{"compound": "MgZnGa₃", "space_group": "#11", "method": "DFT (r2SCAN)", "mean Mg Bader volume [Å^3]": 7.4, "mean Zn Bader volume [Å^3]": 20.3, "mean Ga Bader volume [Å^3]": 20.5}
{"compound": "Na₄OsO₅", "space_group": "#79", "method": "DFT (r2SCAN)", "volume [Å^3/atom]": 12.1}
{"compound": "CsReCl₆", "space_group": "#15", "method": "r2SCAN+rVV10", "DOS at E_F with SOC [per eV per atom]": 0.42}
{"compound": "2H-molybdenum ditelluride", "method": "r2SCAN+rVV10", "temperature derivative of thermal pressure in the a direction at 300 K [MPa/K]": 1.3, "∂P_b/∂T at constant strain at 300 K [MPa/K]": 1.3, "thermal pressure slope ∂P_th/∂T along c at 300 K [MPa/K]": 0.61}
{"compound": "KSb", "space_group": "P21/c", "system": "Sb vacancy, site 4e at 0.32 0.6 0.29", "method": "hybrid DFT (HSE06)", "(−/+) CTL above the VBM [eV]": 0.87, "(−/+) CTL below the CBM [eV]": 0.36}
{"compound": "Zr₀.₅₄La₀.₃₈Ba₀.₀₈O₁.₇₃ glass", "method": "r2SCAN+rVV10", "remark": "a learned potential made the glass", "mass density (ρ) [g/cm3]": 5.72}
{"compound": "TiNi₁₂Zn₃", "space_group": "#123", "method": "DFT (r2SCAN)", "titanium 3d density of states at the Fermi energy per eV per titanium atom": 0.36, "nickel 3d density of states at the Fermi energy per eV per nickel atom": 0.67, "zinc 3d density of states at the Fermi energy per eV per zinc atom": 0.022}
{"compound": "BaSr₃O₄", "space_group": "#65", "method": "DFT (r2SCAN)", "average Ba vibrational frequency ω_av [cm⁻¹]": 108, "average Sr vibrational frequency ω_av [cm⁻¹]": 136, "average O vibrational frequency ω_av [cm⁻¹]": 278}
{"compound": "MgAuO₂", "space_group": "#65", "method": "r2SCAN with spin–orbit coupling", "remark": "The undoped crystal's own electrons and holes change the coefficient by 10 μV/K or more up to 10²⁰ per cm³ at 300 K, up to 10²⁰ at 600 K and up to 10²¹ at 900 K, and the second set's often at heavier doping and lower temperature too. Those values, of which some even have their sign reversed, hang on the overlap, and on giving electrons and holes the same relaxation time. r2SCAN can close a real gap. HSE06 gives these bands a gap of 0.37 eV", "Seebeck coefficient at zero doping and T = 300 K [μV K⁻¹]": -27, "Seebeck coefficient at zero doping and T = 600 K [μV K⁻¹]": 1, "Seebeck coefficient at zero doping and T = 900 K [μV K⁻¹]": 27}
{"compound": "Ba₅P₄", "space_group": "#62", "method": "r2SCAN+rVV10", "elastic stiffness constant C11 [GPa]": 74.8, "elastic stiffness constant C12 [GPa]": 18.9, "elastic stiffness constant C13 [GPa]": 21.5, "elastic stiffness constant C22 [GPa]": 65.7, "elastic stiffness constant C23 [GPa]": 20.2, "elastic stiffness constant C33 [GPa]": 71.5}
{"compound": "calcium hexafluorotitanate (CaTiF₆)", "space_group": "#225", "method": "DFT (r2SCAN)", "electron DOS effective mass [m_0]": 24, "effective density of states in the conduction band at 300 K [per cm³]": 3e+21, "spacing of the two lowest CBs [eV]": 0.00, "effective hole mass [m_0]": 5.9, "m_h* (DOS) [m_0]": 22, "effective density of states in the valence band at 300 K [per cm³]": 2.5e+21}
{"compound": "WC-type ruthenium monoboride", "system": "-0.8% strain applied along the [112̄0] axis", "method": "DFT (r2SCAN)", "a-axis length [Å]": 2.859, "unit-cell parameter c [Å]": 2.850, "calculated density [g/cm3]": 9.257, "mean nearest-neighbour distance [Å]": 2.176, "minimum first-shell coordination distance d_min of B [Å]": 2.176, "largest B–ligand distance in the first coordination shell [Å]": 2.181, "lab value": "unstrained RuB (P-6m2): a = 2.851, c = 2.855 Å (experimental value quoted from the source's ref. 10)"}